Calculated properties

formula, symmetry, case, method, remark, result, experiment
La₂YLuO₆, #14, "point defect V_{Y}⁰, 40-atom cell, from the pure elements", r2SCAN, -, formation energy 13.84 eV, -
C₂₂H₃₆MnN₆O₁₂, #2, -, r²SCAN+rVV10, -, site moments (Mn) 4.23 μB, -
YScN₂, #12, -3% uniaxial strain along [010], r2SCAN, -, "energy relative to the unstrained cell 13.23 meV/atom; uniaxial stress, positive in tension -10.74 GPa", -
ZnAlON, #29, -, r2SCAN, -, bulk modulus 177 GPa, -
cubic perovskite strontium ferrate(IV), #221, -, r2SCAN, -, magnetisation 0.82 T; spin polarisation at Fermi level 13 %, "saturation moment per atom = 0.7 μB (in a saturating field, 4 K, pulsed-field magnetization along [111])"
SrPt(BO₃)₂, #148, -, r²SCAN+SOC, -, valence spin splitting 0.00 meV; valence spin splitting coefficient α 0.00 eV Å; conduction spin splitting 0.00 meV; conduction spin splitting coefficient α 0.00 eV Å, -
CsErO2, R-3m, -, HSE06, -, largest spin moment on one atom 2.970 μB, -
Ba₃NiO₄, #148, -, r²SCAN+U, -, largest atomic moment 1.47 μB; magnetisation 0.00 T; lead of parallel spins over the best other order -1 meV per magnetic atom, -
L12 Pd₃Pt, -, -, r2SCAN, -, states at the Fermi level per eV per atom of its element (Pd 4d) 1.25; states at the Fermi level per eV per atom of its element (Pt 5d) 1.36, -
Co₂AlSi, #225, -, r2SCAN, -, volume 10.8 Å³ per atom, -
PtNi₃Ge₄, #6, "+4.5% uniaxial strain along [010], other dimensions held", r2SCAN, -, "density of states within about 0.2 eV of the Fermi level 0.342 states/eV per atom; energy relative to the unstrained cell 17.12 meV/atom; uniaxial stress, positive in tension 8.305 GPa", -
TlVTeO6, P312, -, r2SCAN, -, electron density of states mass 2.3 m_e; effective density of conduction states at 300 K 8.8e+19 per cm³; distance to the next conduction band 0.90 eV; hole mass 0.74 m_e; hole density of states mass 0.85 m_e; effective density of valence states at 300 K 2e+19 per cm³, -
Sr₂MgSb₂, #36, at 600 K, r²SCAN+rVV10, -, median free path (heat carriers) 11 nm; median speed (heat carriers) 1.8 km/s; median lifetime (heat carriers) 5.3 ps, -
KBi5S8, Cm, -, HSE06, -, magnetic moment 0.00 μB per atom, -
thortveitite (scandium disilicate), -, -, HSE06, -, theoretical band gap 6.39 eV, -
NiP₂O₇, #148, -, r²SCAN+U, -, electron effective mass 2.20 electron masses, -
FeCo₄Ni₈, #12, at 8 GPa, HISS, -, magnetic moment 1.27 μB per atom, -
Sc₄Pd₅Pt₄, #87, -, r2SCAN, -, volume 16.3 Å³ per atom, -
K₂TeBr₄I₂, #87, -1.5% biaxial strain in the (001) plane, HSE06, -, theoretical band gap 2.37 eV, -
Pd₄Au₃In, #139, -, r2SCAN, -, colour CIELAB (L*) 82; colour CIELAB (a*) 1; colour CIELAB (b*) 5; colour CIELAB (C*) 5, -
SrPd₂In(102) slab, #62, -, r2SCAN, -, surface energy 0.90 J/m², -
zinc-blende ZnTe, -, V_{Te}-V_{Te} associate, HSE06, v_Te–v_Te can rearrange into a lower defect; v_Te can rearrange into a lower defect, binding energy (positive if they attract) (Fermi level at the valence band's top) -1.28 eV; binding energy (positive if they attract) (Fermi level at mid-gap) 0.55 eV; binding energy (positive if they attract) (Fermi level at the conduction band's bottom) 0.55 eV; binding energy (positive if they attract) (between neutral defects) 0.55 eV, -
"glassy Si:H (50 at.% H, ρ = 1.691 g/cm³)", -, -, r2SCAN, a learned potential made the glass, static dielectric constant 7.784, -
La2CuZrO6, P21/m, -, r²SCAN+U, -, theoretical band gap 1.60 eV, -
Ru₅Rh, #12, -, WC, -, theoretical band gap 0.00 eV, -
TiZr2S5Se, Cm, -, PET-OMat-S+D3(BJ) (machine-learned potential), -, lowest optical phonon at the zone centre (negative if imaginary) -32.48 cm⁻¹, -
Ba2HfTiO6, P4mm, Hf vacancy, r²SCAN with HSE06 band edges, further charges may be stable, zero phonon line (electron capture at charge 0) 2.74 eV; relaxation energy (electron capture at charge 0) 1.01 eV; mean phonon energy (electron capture at charge 0) 93 meV; lower bound on the Huang Rhys factor (electron capture at charge 0) 10.9; classical barrier to nonradiative capture (electron capture at charge 0) 0.75 eV; emission peak if radiative (electron capture at charge 0) 1.73 eV, -
Mg₅Te₄Se, #156, -, r²SCAN+rVV10, -, mean phonon frequency (Mg) 231 cm-1; mean phonon frequency (Te) 93 cm-1; mean phonon frequency (Se) 123 cm-1, -
C₅H₆N₄O₃, #14, -, HSE06, -, theoretical least direct gap 3.04 eV; theoretical band gap with spin-orbit coupling 3.03 eV, -
HfZr2N, Cmc21, -, LDA, -, shear modulus 73 GPa; Young's modulus 188 GPa, -
WV2C2Si, P63/mmc, -, SCAN+rVV10, -, density of states within about 0.4 eV of the Fermi level 0.699 states/eV per atom, -
Y2GeI2, R-3m, -, r²SCAN+rVV10, -, electron mass (in the ab plane) 0.26 m_e; electron mass (along c) 11 m_e, -